Computed values

Experiment gives HgSe (F-43m) a volume of 27.98 Å³/atom (diffraction). tiemannite (mercury selenide) was studied in PBE, where its volume per atom equals 31 Å^3/atom.

Within r2SCAN, cubic Sr<sub>6</sub>Mg<sub>2</sub>N [Fm-3m] (remark: metallic, and in good metals electrons carry most of the heat) is found to have a ratio of bulk modulus to shear modulus of 1.95, a longitudinal wave speed c<sub>L</sub> of 3.52 km s⁻¹, a transverse acoustic velocity of 1.94 km s⁻¹, an average elastic wave velocity v<sub>m</sub> of 2.17 km s⁻¹, a Debye temperature (Θ<sub>D</sub>) of 193 K and a minimum lattice contribution to the thermal conductivity of 0.37 W/(m K).

Within r2SCAN, the orthorhombic MgAu<sub>2</sub>(010) surface [Cmcm] (terminated by half a plane of Au, with Au beneath and, on the other side, terminated by half a plane of Au, with Mg beneath) is found to have an average surface energy of the two slab faces of 1.13 J/m² and a mean tensile surface stress τ (in-plane average) of 0.9 N/m.

In experiments on VMoO5 (P4/n), the volume is 13.30 Å³/atom (diffraction). Within HSE06+D3, VMoO5 [P4/n] (remark: D3 may have made this false) is found to have a volume per atom of 13 Å^3/atom.